Computed values

[r2SCAN+rVV10] monoclinic Sr3Si2As4 [C2/c]: vibrational entropy (50 K) = 36.9 J/(mol K), vibrational entropy (100 K) = 112.5 J/(mol K), vibrational entropy (200 K) = 230.4 J/(mol K), vibrational entropy (298 K) = 310.5 J/(mol K), vibrational entropy (600 K) = 460.8 J/(mol K), vibrational entropy (1000 K) = 574.2 J/(mol K)
[r2SCAN+rVV10] BiSnBS4 [P21]: vibrational entropy (50 K) = 39.2 J/(mol K), vibrational entropy (100 K) = 91.0 J/(mol K), vibrational entropy (200 K) = 171.5 J/(mol K), vibrational entropy (298 K) = 227.5 J/(mol K), vibrational entropy (600 K) = 338.8 J/(mol K), vibrational entropy (1000 K) = 424.9 J/(mol K)
[r2SCAN] RhPd3 [Pm-3m]: energy above hull = 83 meV/atom, cohesive energy = 4.35 eV/atom, states at Fermi level = 1.34 per eV per atom, unenhanced Sommerfeld coefficient = 12.60 mJ/(mol K²), density = 11.87 g/cm³
[r2SCAN] hexagonal Zr3Co2PdAl3 [P-62m]: energy above hull = 2 meV/atom, cohesive energy = 5.22 eV/atom, states at Fermi level = 0.52 per eV per atom, unenhanced Sommerfeld coefficient = 11.16 mJ/(mol K²), density = 6.48 g/cm³
[r2SCAN] monoclinic Y6GeSe2S3 [C2/m]: energy above hull = 8 meV/atom, cohesive energy = 5.58 eV/atom, states at Fermi level = 0.36 per eV per atom, unenhanced Sommerfeld coefficient = 10.1 mJ/(mol K²), density = 5.22 g/cm³
[r2SCAN+rVV10] La6ZnSb2 [P-62m]: energy above hull = 25 meV/atom, cohesive energy = 4.41 eV/atom, states at Fermi level = 0.59 per eV per atom, unenhanced Sommerfeld coefficient = 12.51 mJ/(mol K²), density = 6.48 g/cm³, formation energy with spin-orbit coupling = -0.782 eV/atom
[PBEsol+DMFT] tetragonal PtPd2Tl [P4/mmm]: electronic heat capacity coefficient γ = 6.416 mJ/(mol K²)
[r2SCAN] tetragonal Rh12Ir3Pt [P4/mmm]: energy above hull = 6 meV/atom, cohesive energy = 5.79 eV/atom, states at Fermi level = 1.15 per eV per atom, unenhanced Sommerfeld coefficient = 43.4 mJ/(mol K²), density = 14.98 g/cm³, formation energy with spin-orbit coupling = -0.028 eV/atom
[LDA] B1 silver monobromide (AgBr): mean linear thermal expansion coefficient at 300 K = 22.59 10⁻⁶/K, mean Grüneisen parameter at 300 K = 2.307, heat capacity at constant pressure at 300 K = 51.38 J/(mol K), entropy at 298.15 K = 99.10 J/(mol K) [experimental value: linear thermal expansion coefficient 35 10⁻⁶/K (NaCl type), Grüneisen parameter 2.28 (derived from expansion, compressibility and heat capacity), heat capacity 52.38 J/(mol K) (cubic), standard entropy 107.1 J/(mol K) (298.15 K)]
[PBEsol] A15 Zr3Sn: lowest optical phonon at the zone centre (negative if imaginary) = 91.33 cm⁻¹, mean linear thermal expansion coefficient at 300 K = 9.131 10⁻⁶/K, mean Grüneisen parameter at 300 K = 1.587, heat capacity at constant pressure at 300 K = 101.36 J/(mol K), entropy at 298.15 K = 155.60 J/(mol K)
[r2SCAN] tetragonal AcRhSiN [P4/nmm]: energy above hull = 0.0 meV/atom, cohesive energy = 5.95 eV/atom, states at Fermi level = 0.28 per eV per atom, unenhanced Sommerfeld coefficient = 2.64 mJ/(mol K²), density = 8.89 g/cm³, formation energy with spin-orbit coupling = -1.341 eV/atom
[r2SCAN+rVV10] B8C86H6 glass (3.199 g/cc) (remark: a learned potential made the glass; the glass is under strong stress): vibrational entropy at 300 K = 0.410 k_B per atom, zero-point energy = 182 meV/atom
[r2SCAN] rhombohedral Sc2MgHf2 [R-3m]: energy above hull = 59 meV/atom, cohesive energy = 4.46 eV/atom, states at Fermi level = 0.86 per eV per atom, unenhanced Sommerfeld coefficient = 10.20 mJ/(mol K²), density = 6.68 g/cm³, formation energy with spin-orbit coupling = 0.037 eV/atom
[r2SCAN] ZrNb [Pmmn]: energy above hull = 65 meV/atom, cohesive energy = 6.00 eV/atom, states at Fermi level = 1.30 per eV per atom, unenhanced Sommerfeld coefficient = 6.16 mJ/(mol K²), density = 7.41 g/cm³ [experimental value: Nb0.5Zr0.5 (alloy, bcc, Im-3m): Sommerfeld coefficient 8.3 mJ/(mol K²)]
[r2SCAN+U+rVV10] tetragonal Sr3Fe2O5Br2 [I4/mmm]: isochoric heat capacity (50 K) = 67 J/(mol K), isochoric heat capacity (100 K) = 145 J/(mol K), isochoric heat capacity (200 K) = 224 J/(mol K), isochoric heat capacity (298 K) = 258 J/(mol K), isochoric heat capacity (600 K) = 287 J/(mol K), isochoric heat capacity (1000 K) = 295 J/(mol K)
[PBEsol+DMFT] cubic RuPd3 [Pm-3m]: electronic heat capacity coefficient γ = 20.796 mJ/(mol K²)
[r2SCAN] tetragonal SrRhAgAs [P4/nmm]: energy above hull = 109 meV/atom, cohesive energy = 3.88 eV/atom, states at Fermi level = 0.33 per eV per atom, unenhanced Sommerfeld coefficient = 3.12 mJ/(mol K²), density = 6.91 g/cm³
[r2SCAN] orthorhombic Al5As3Se3 [Pmm2]: isochoric heat capacity (50 K) = 67 J/(mol K), isochoric heat capacity (100 K) = 136 J/(mol K), isochoric heat capacity (200 K) = 214 J/(mol K), isochoric heat capacity (298 K) = 243 J/(mol K), isochoric heat capacity (600 K) = 266 J/(mol K), isochoric heat capacity (1000 K) = 272 J/(mol K)
[PBEsol+DMFT] WC-type molybdenum monophosphide (MoP): electronic heat capacity coefficient γ = 1.992 mJ/(mol K²) [experimental value: Sommerfeld coefficient 2.38 mJ/(mol K²) (from the heat capacity, on a single crystal)]
[r2SCAN] orthorhombic AgAu5 [Amm2]: energy above hull = 14 meV/atom, cohesive energy = 3.36 eV/atom, states at Fermi level = 0.26 per eV per atom, unenhanced Sommerfeld coefficient = 3.60 mJ/(mol K²), density = 17.27 g/cm³, formation energy with spin-orbit coupling = -0.025 eV/atom
[r2SCAN] monoclinic MnPd6Ga3 [P2_1/m]: energy above hull = 54 meV/atom, cohesive energy = 4.21 eV/atom, states at Fermi level = 0.32 per eV per atom, unenhanced Sommerfeld coefficient = 7.5 mJ/(mol K²), density = 10.19 g/cm³
[r2SCAN+rVV10] trigonal Ag2RhBr6 [P-31m]: energy above hull = 26 meV/atom, cohesive energy = 2.77 eV/atom, states at Fermi level = 0.84 per eV per atom, unenhanced Sommerfeld coefficient = 17.82 mJ/(mol K²), density = 5.55 g/cm³
[r2SCAN] orthorhombic Y3Pd3Zn [Cmcm]: energy above hull = 43 meV/atom, cohesive energy = 4.55 eV/atom, states at Fermi level = 0.66 per eV per atom, unenhanced Sommerfeld coefficient = 10.85 mJ/(mol K²), density = 7.23 g/cm³
[r2SCAN] VSn4 [Im-3m]: energy above hull = 81 meV/atom, cohesive energy = 3.51 eV/atom, states at Fermi level = 0.38 per eV per atom, unenhanced Sommerfeld coefficient = 4.45 mJ/(mol K²), density = 6.83 g/cm³, formation energy with spin-orbit coupling = 0.031 eV/atom
[r2SCAN] orthorhombic Zr2PdN [Cmcm]: energy above hull = 46 meV/atom, cohesive energy = 6.35 eV/atom, states at Fermi level = 0.83 per eV per atom, unenhanced Sommerfeld coefficient = 7.84 mJ/(mol K²), density = 8.13 g/cm³
[r2SCAN] tetragonal Ti5GaAs2 [I4/mcm]: energy above hull = 0.0 meV/atom, cohesive energy = 4.85 eV/atom, states at Fermi level = 0.53 per eV per atom, unenhanced Sommerfeld coefficient = 9.92 mJ/(mol K²), density = 6.07 g/cm³
[r2SCAN] orthorhombic Y2IrPtSi4 [Amm2]: energy above hull = 22 meV/atom, cohesive energy = 6.00 eV/atom, states at Fermi level = 0.32 per eV per atom, unenhanced Sommerfeld coefficient = 6.08 mJ/(mol K²), density = 7.82 g/cm³, formation energy with spin-orbit coupling = -1.031 eV/atom
[r2SCAN] cubic Ni2CuSi [Fm-3m]: energy above hull = 65 meV/atom, cohesive energy = 4.80 eV/atom, states at Fermi level = 0.49 per eV per atom, unenhanced Sommerfeld coefficient = 4.60 mJ/(mol K²), density = 8.09 g/cm³
[r2SCAN] tetragonal Ag9In2Bi [P4/mmm]: energy above hull = 43 meV/atom, cohesive energy = 2.74 eV/atom, states at Fermi level = 0.28 per eV per atom, unenhanced Sommerfeld coefficient = 7.9 mJ/(mol K²), density = 10.24 g/cm³, formation energy with spin-orbit coupling = 0.012 eV/atom
[PBEsol+DMFT] V4MoC4 [I4/m]: electronic heat capacity coefficient γ = 12.762 mJ/(mol K²)
[PBEsol+DMFT] tetragonal MoNi2Al [P4/mmm]: electronic heat capacity coefficient γ = 9.996 mJ/(mol K²)
[PBEsol+DMFT] rhombohedral Co2AgSn4 (0001) [R-3m], film thickness 9.0 Å: electronic heat capacity coefficient γ = 14.315 mJ/(mol K²)